DFT results

When fergusonite LuNbO4 is calculated with DFT-r2SCAN, the median of the optical transition energies is 8.772 eV. When ordered Ge0.7Sn0.3 (Imm2, No. 44) is calculated with DFT-PBEsol, the ΔHf is 0.04 eV per atom. When C6H16N2S4W (P-1) is calculated with r²SCAN+rVV10, the mean Bader charge on nitrogen atoms is -1.12 e, the mean Bader charge on hydrogen atoms is 0.20 e, the mean Bader charge on tungsten atoms is 1.83 e, the mean Bader charge on carbon atoms is 0.10 e and the mean Bader charge on sulfur atoms is -0.84 e. We ran DFT-r2SCAN on LaNiHf2N4 (Cmcm, No. 63) and found that its principal EFG component Vzz at the La site is -11.3 ×10²¹ V/m², its (Vxx − Vyy)/Vzz at the La site is 0.54, its absolute value of eQV_zz/h at the lanthanum nucleus is 56.2 MHz, its highest La NQR frequency is 11.7 MHz, its principal EFG component Vzz at the Ni site is -4.05 ×10²¹ V/m² and its (Vxx − Vyy)/Vzz at the Ni site is 0.41. When ZrSb (Cmcm, No. 63) is calculated with DFT-r2SCAN, the average volume per atom is 24.1 Å3/atom. We ran DFT-r2SCAN on La5AgSi2 (I4/mcm, No. 140) and found that its average volume per atom is 29.9 Å3/atom. When Rb3LaNp2Te6 (C2/m, No. 12) is calculated with r²SCAN+rVV10, the local magnetic moment on Np is 3.86 Bohr magnetons. We ran DFT-HSE06 on Cd3Hg4Te7 (Cm) and found that its calculated maximum gap around the Fermi energy is 0.509 eV and its calculated HOMO-LUMO gap is 0.509 eV. When a Si atom occupying a vanadium lattice site (Si_V) in CaBi6V4O20 (P-1, No. 2) (site 2i at 0.34 0.38 0.25) is calculated with r²SCAN with HSE06 band edges (remark: further charges may be stable), the spectral width of the emission at T = 300 K (e⁻ capture, initial q = 0) is 0.66 eV. When ErRuGe (Pnma) is calculated with DFT-r2SCAN, the absolute value of eQV_zz/h at the germanium nucleus is 27.8 MHz and the highest Ge NQR frequency is 4.62 MHz. When a F atom occupying a Te lattice site (F_Te) in ordered CdTe0.5Se0.5 (I-42d, No. 122) is calculated with DD-RSH-CAM, the transition level (1+/1-) above Ev is 1.74 eV and the transition level (1+/1-) below Ec is 0.14 eV. We ran DFT-HSE06 on C16H13NO3S (P-1, No. 2) and found that its calculated Eg (direct) is 3.98 eV and its calculated energy gap including spin-orbit interaction is 3.98 eV. We ran DFT-r2SCAN on SrTaO3 (Pnma) and found that its average self-force constant of Sr is 65 N/m, its average self-force constant of Ta is 461 N/m and its average self-force constant of O is 193 N/m. We ran DFT-r2SCAN on Y3ScPd12 (P4/mmm) and found that its electronic density of states at the Fermi level N(EF) is 0.40 per eV per atom. We ran DFT-r2SCAN on SrPtO3 (Cmcm, No. 63) (temperature: 300) and found that its phonon thermal conductivity κph in the direction where it is highest, from the Boltzmann equation with r2SCAN at 300 K is 49.73 W m-1 K-1, its isotope-pure κph at T = 300 K, averaged over directions (BTE, r2SCAN) is 28.91 W m-1 K-1, its 4ph scattering rate Γ_4ph normalised by the total rate for heat-carrying modes at 300 K (BTE with r2SCAN force constants) is 4.8 %, its cutoff MFP giving half of the total lattice thermal conductivity at 300 K by the BTE with the r2SCAN meta-GGA is 56.4 nm, its aa component of the lattice thermal conductivity tensor at 300 K (BTE with r2SCAN force constants) is 49.73 W m-1 K-1 and its b-axis κl at T = 300 K obtained by solving the BTE with the r²SCAN functional is 13.44 W m-1 K-1. We ran DFT-r2SCAN on HfZr3N2 (P-3m1) and found that its principal EFG component Vzz at the Hf site is -3.45 ×10²¹ V/m², its (Vxx − Vyy)/Vzz at the Hf site is 0.00, its absolute value of eQV_zz/h at the hafnium nucleus is 281 MHz, its highest Hf NQR frequency is 60.3 MHz, its principal EFG component Vzz at the Zr site is 0.66 ×10²¹ V/m² and its (Vxx − Vyy)/Vzz at the Zr site is 0.63. When GeO2 (Ima2) is calculated with DFT-PBEsol (remark: without LO-TO splitting), the highest phonon wavenumber at q = 0 (without LO–TO splitting) is 960 cm^-1. When GeO2 (rutile, P42/mnm) is measured, the highest zone-centre phonon is 870 cm⁻¹ (single crystal, nonpolarized backscattering Raman). We ran DFT-r2SCAN on Sc6SbSe3 (P2_1/m, No. 11) and found that its principal EFG component Vzz at the Sb site is -10.4 ×10²¹ V/m², its (Vxx − Vyy)/Vzz at the Sb site is 0.27, its absolute value of eQV_zz/h at the antimony nucleus is 137 MHz and its highest Sb NQR frequency is 40.4 MHz. When Ca(111) on LaScO3(010) (orthorhombic perovskite structure) is calculated with r²SCAN+rVV10, the interface distance d_int is 0.95 Å. We ran DFT-r2SCAN on LiSrBO3 (P2_1/c, No. 14) and found that its centre of the most intense infrared absorption band is 1228 cm^-1, its IR intensity of the most intense mode is 1176 km/mol, its ΣI_IR is 3804 km/mol and its highest infrared-active longitudinal optical mode frequency is 1366 cm^-1. We ran r²SCAN+rVV10 on Rb3TeS2 (P-62m, No. 189) and found that its 3p-projected electron count per S site in the occupied bands is 4.8 and its S 3p-band center vs. VBM (occupied states) is -2.14 eV. We ran HSEsol on Sm2Ti2O5S2 (I4/mmm) and found that its ΔHf is -3.16 eV per atom. When BaSrCaF6 (Imm2, No. 44) is calculated with DFT-r2SCAN, the mean Sr–neighbor distance (8 nearest neighbors) is 2.519 Å. When BaTaO2N (P4/mmm) is calculated with DFT-r2SCAN, the energy separation between the two highest valence bands is 0.20 eV. When Pt3Si(110) grown on La2SiO5(010) is calculated with r²SCAN+rVV10 (remark: this method failed a lab check: work of separation), the work per unit area to separate the interface into two free surfaces is 1.30 J/m². When a Ti atom occupying a Ca lattice site (Ti_Ca) (11-fold site) in Ca2AuGe2 (C2/m, No. 12) (1 in 12) is calculated with DFT-PBEsol, the substitution energy is 1.62 eV. When the Y2Pt3Cu(10-10) surface (P6_3/mmc, No. 194) (4.7 Å film) is calculated with DFT-r2SCAN, the calculated band gap is 0.00 eV. We ran DFT-r2SCAN on NbMoZn4Ga2 (P4/mmm) and found that its average volume per atom is 14.6 Å3/atom. When BaScNi4P4 (P4/mmm) is calculated with DFT-r2SCAN, the shear modulus of elasticity is 52.7 GPa, the Young's modulus of elasticity is 136 GPa, the negative ratio of transverse to axial strain is 0.29, the calculated density is 5.78 g/cm3, the bulk modulus (K) is 109 GPa and the universal elastic anisotropy index is 0.57. When SrPt2AlSi (I-4m2, No. 119) is calculated with DFT-r2SCAN, the reflectance at 450 nm is 59 %, the reflectance at 550 nm is 64 %, the reflectance at 633 nm is 73 % and the reflectance at 650 nm is 73 %. When FePt6Ni (P4/mmm, No. 123) is calculated with PBEsol+DMFT, the largest paramagnetic-state d-shell local moment at long times is 2.915 Bohr magnetons and the max. d-shell μ_inst is 3.067 Bohr magnetons. We ran r²SCAN+U+rVV10 on Mn(NH3)2Br2 (C2/m, No. 12) and found that its effective mass of holes in the c direction is 1.7 m_e, its mh* along b is 12 m_e and its hole eff. mass (a direction) is 12 m_e.